Simulation summary

crystal  symmetry  functional  result  expt.
Zr3NbCN3  Amm2  PBEsol+DMFT  Sommerfeld coefficient γ 6.160 mJ/(mol K²)  -
orthorhombic PtCu4Au  Pmmm, #47  r²SCAN  energy above the ground-state hull 30 meV per atom; cohesion energy 4.21 eV atom⁻¹; total density of states (TDOS) at E_F 0.29 per eV per atom; bare Sommerfeld coefficient 4.08 mJ/(mol K²); mass density 13.53 g cm⁻³; spin-orbit-corrected formation energy per atom -0.094 eV atom⁻¹  -
monoclinic Ag2Ga2Te3Se  C2, #5  r²SCAN+rVV10  isochoric molar heat capacity at 50 K 92.8 J/(mol K); isochoric molar heat capacity at 100 K 150.4 J/(mol K); isochoric molar heat capacity at 200 K 184.0 J/(mol K); isochoric molar heat capacity at 298 K 192.0 J/(mol K); isochoric molar heat capacity at 600 K 197.6 J/(mol K); isochoric molar heat capacity at 1000 K 199.2 J/(mol K)  -
Sr2AuF6  Cmce  r²SCAN  phonon entropy S_ph(50 K) 26.1 J/(mol K); phonon entropy S_ph(100 K) 83.7 J/(mol K); phonon entropy S_ph(200 K) 189.0 J/(mol K); phonon entropy S_ph(298 K) 266.4 J/(mol K); phonon entropy S_ph(600 K) 414.9 J/(mol K); phonon entropy S_ph(1000 K) 527.4 J/(mol K)  -
orthorhombic CoRh6Ir5  Immm, #71  r²SCAN  energy above the ground-state hull 25 meV per atom; cohesion energy 6.09 eV atom⁻¹; total density of states (TDOS) at E_F 1.06 per eV per atom; bare Sommerfeld coefficient 30.0 mJ/(mol K²); mass density 16.5 g cm⁻³; spin-orbit-corrected formation energy per atom -0.015 eV atom⁻¹  -
tetragonal Mg8Sn  I4/mmm, #139  r²SCAN  energy above the ground-state hull 44 meV per atom; cohesion energy 1.93 eV atom⁻¹; total density of states (TDOS) at E_F 0.38 per eV per atom; bare Sommerfeld coefficient 8.01 mJ/(mol K²); mass density 2.56 g cm⁻³; spin-orbit-corrected formation energy per atom -0.043 eV atom⁻¹  -
AuInMoS4  P2  PET-MAD, harmonic, at constant volume, on a structure that the potential relaxed and DFT didn't  lattice specific heat C_v at 298 K (harmonic phonons, ML potential) 156.1 J/(mol K)  -
orthorhombic Hf3Pd4Ge2Si2  Immm, #71  r²SCAN  energy above the ground-state hull 53 meV per atom; cohesion energy 5.57 eV atom⁻¹; total density of states (TDOS) at E_F 0.19 per eV per atom; bare Sommerfeld coefficient 4.8 mJ/(mol K²); mass density 10.79 g cm⁻³; spin-orbit-corrected formation energy per atom -0.790 eV atom⁻¹  -
orthorhombic GaBF4  Pnma, #62  r²SCAN  phonon entropy S_ph(50 K) 39.6 J/(mol K); phonon entropy S_ph(100 K) 82.8 J/(mol K); phonon entropy S_ph(200 K) 139.2 J/(mol K); phonon entropy S_ph(298 K) 180.0 J/(mol K); phonon entropy S_ph(600 K) 265.8 J/(mol K); phonon entropy S_ph(1000 K) 336.6 J/(mol K)  -
Ca3HfZr2N6  C2/m  r²SCAN  isochoric molar heat capacity at 50 K 26 J/(mol K); isochoric molar heat capacity at 100 K 90 J/(mol K); isochoric molar heat capacity at 200 K 190 J/(mol K); isochoric molar heat capacity at 298 K 238 J/(mol K); isochoric molar heat capacity at 600 K 281 J/(mol K); isochoric molar heat capacity at 1000 K 293 J/(mol K)  -
tetragonal HfRh2Pt  P4/mmm, #123  PBEsol+DMFT  Sommerfeld coefficient γ 6.280 mJ/(mol K²)  -
YRhC2  Amm2  r²SCAN  energy above the ground-state hull 13 meV per atom; cohesion energy 6.63 eV atom⁻¹; total density of states (TDOS) at E_F 0.18 per eV per atom; bare Sommerfeld coefficient 1.72 mJ/(mol K²); mass density 6.72 g cm⁻³  -
orthorhombic NbW3Mo8  Cmmm, #65  r²SCAN  energy above the ground-state hull 11 meV per atom; cohesion energy 6.31 eV atom⁻¹; total density of states (TDOS) at E_F 0.47 per eV per atom; bare Sommerfeld coefficient 13.2 mJ/(mol K²); mass density 12.31 g cm⁻³; spin-orbit-corrected formation energy per atom -0.025 eV atom⁻¹  -
tetragonal MgVPd14  P4/mmm, #123  r²SCAN  energy above the ground-state hull 20 meV per atom; cohesion energy 4.19 eV atom⁻¹; total density of states (TDOS) at E_F 1.09 per eV per atom; bare Sommerfeld coefficient 41.3 mJ/(mol K²); mass density 10.94 g cm⁻³  -
monoclinic MgHf4Se8  C2/m, #12  r²SCAN  energy above the ground-state hull 6 meV per atom; cohesion energy 5.15 eV atom⁻¹; total density of states (TDOS) at E_F 0.33 per eV per atom; bare Sommerfeld coefficient 10.1 mJ/(mol K²); mass density 7.24 g cm⁻³; spin-orbit-corrected formation energy per atom -1.498 eV atom⁻¹  -
FeSi2  P4/mmm  PBEsol+DMFT  Sommerfeld coefficient γ 2.499 mJ/(mol K²)  -
L12 ScGa3  Pm-3m, #221  r²SCAN  energy above the ground-state hull 0.0 meV per atom; cohesion energy 3.65 eV atom⁻¹; total density of states (TDOS) at E_F 0.43 per eV per atom; bare Sommerfeld coefficient 4.08 mJ/(mol K²); mass density 6.25 g cm⁻³  Sommerfeld coefficient = 7.04 mJ/(mol K²) (below 8 K, from the heat capacity, on a single crystal)
Hf5Mo  Cmmm  PBEsol+DMFT  Sommerfeld coefficient γ 15.174 mJ/(mol K²)  -
orthorhombic La3SnS6  Cmc2_1, #36  r²SCAN+rVV10  energy above the ground-state hull 76 meV per atom; cohesion energy 5.44 eV atom⁻¹; total density of states (TDOS) at E_F 0.13 per eV per atom; bare Sommerfeld coefficient 3.0 mJ/(mol K²); mass density 4.56 g cm⁻³; spin-orbit-corrected formation energy per atom -1.974 eV atom⁻¹  -
2H-AlN  -  r²SCAN  orientation-averaged linear thermal expansion coefficient α_L(300 K) 2.860 ×10⁻⁶ K⁻¹; Grüneisen coefficient at a temperature of 300 K 0.767; isobaric heat capacity at 300 K 29.74 J/(mol K); third-law entropy at 298.15 K 19.668 J/(mol K)  linear thermal expansion coefficient = 4 10⁻⁶/K (298 to 473 K), heat capacity = 29.6 J/(mol K) (substrate ceramic, density 3.3 g/cm3), standard entropy = 20.2 J/(mol K) (298.15 K, evaluated compilation)
tetragonal Hf2ZrRu5B2  P4/mbm, #127  r²SCAN  energy above the ground-state hull 24 meV per atom; cohesion energy 6.92 eV atom⁻¹; total density of states (TDOS) at E_F 0.58 per eV per atom; bare Sommerfeld coefficient 13.6 mJ/(mol K²); mass density 11.6 g cm⁻³; spin-orbit-corrected formation energy per atom -0.698 eV atom⁻¹  -
triclinic SrSbF7  P-1, #2  r²SCAN  phonon entropy S_ph(50 K) 27.9 J/(mol K); phonon entropy S_ph(100 K) 79.2 J/(mol K); phonon entropy S_ph(200 K) 171.0 J/(mol K); phonon entropy S_ph(298 K) 240.3 J/(mol K); phonon entropy S_ph(600 K) 380.7 J/(mol K); phonon entropy S_ph(1000 K) 491.4 J/(mol K)  -
Hf2TiIrAu2Al3  Amm2  r²SCAN  energy above the ground-state hull 11 meV per atom; cohesion energy 5.45 eV atom⁻¹; total density of states (TDOS) at E_F 0.49 per eV per atom; bare Sommerfeld coefficient 10.26 mJ/(mol K²); mass density 11.42 g cm⁻³; spin-orbit-corrected formation energy per atom -0.800 eV atom⁻¹  -
tetragonal Mn2GaGe  I4mm, #107  r²SCAN  isochoric molar heat capacity at 50 K 26.8 J/(mol K); isochoric molar heat capacity at 100 K 63.6 J/(mol K); isochoric molar heat capacity at 200 K 88.0 J/(mol K); isochoric molar heat capacity at 298 K 94.0 J/(mol K); isochoric molar heat capacity at 600 K 98.4 J/(mol K); isochoric molar heat capacity at 1000 K 99.2 J/(mol K)  -
tetragonal CaCrRuP2  I-4m2, #119  r²SCAN  energy above the ground-state hull 9 meV per atom; cohesion energy 4.62 eV atom⁻¹; total density of states (TDOS) at E_F 0.27 per eV per atom; bare Sommerfeld coefficient 3.20 mJ/(mol K²); mass density 5.30 g cm⁻³  -
hexagonal Zr3Ti3Ge2As  P-62m, #189  PBEsol+DMFT  Sommerfeld coefficient γ 8.685 mJ/(mol K²)  -
tetragonal RbAu3Sn4  P4/mmm, #123  a learned potential, harmonic, at constant volume, without any electrons' part, on a structure that the potential relaxed and DFT didn't  lattice specific heat C_v at 298 K (harmonic phonons, ML potential) 196.0 J/(mol K)  -
tetragonal BaRh2Si2  I4/mmm, #139  r²SCAN  energy above the ground-state hull 20 meV per atom; cohesion energy 5.39 eV atom⁻¹; total density of states (TDOS) at E_F 0.23 per eV per atom; bare Sommerfeld coefficient 2.70 mJ/(mol K²); mass density 6.43 g cm⁻³  -
cubic BaO  F-43m, #216  r²SCAN, harmonic  upper edge divided by lower edge of the lowest-frequency gap in the r2SCAN phonon spectrum (set to 1 without a gap) 1.49; phonon zero-point energy computed with the r2SCAN functional 35.2 meV per atom; phonon entropy at 298 K calculated with r2SCAN 69.2 J/(mol K)  BaO (Fm-3m): standard entropy = 72.07 J/(mol K) (298 K)
Y3FeAl3Ge2  P-62m  r²SCAN  energy above the ground-state hull 0.0 meV per atom; cohesion energy 4.66 eV atom⁻¹; total density of states (TDOS) at E_F 0.09 per eV per atom; bare Sommerfeld coefficient 1.98 mJ/(mol K²); mass density 5.19 g cm⁻³  -
rhombohedral Mg8InBi6  R-3, #148  r²SCAN+rVV10  energy above the ground-state hull 30 meV per atom; cohesion energy 2.41 eV atom⁻¹; total density of states (TDOS) at E_F 0.28 per eV per atom; bare Sommerfeld coefficient 9.8 mJ/(mol K²); mass density 6.13 g cm⁻³; spin-orbit-corrected formation energy per atom -0.235 eV atom⁻¹  -
TiPt3Zn2  P-3m1  r²SCAN  energy above the ground-state hull 84 meV per atom; cohesion energy 4.84 eV atom⁻¹; total density of states (TDOS) at E_F 0.53 per eV per atom; bare Sommerfeld coefficient 7.50 mJ/(mol K²); mass density 14.38 g cm⁻³; spin-orbit-corrected formation energy per atom -0.703 eV atom⁻¹  -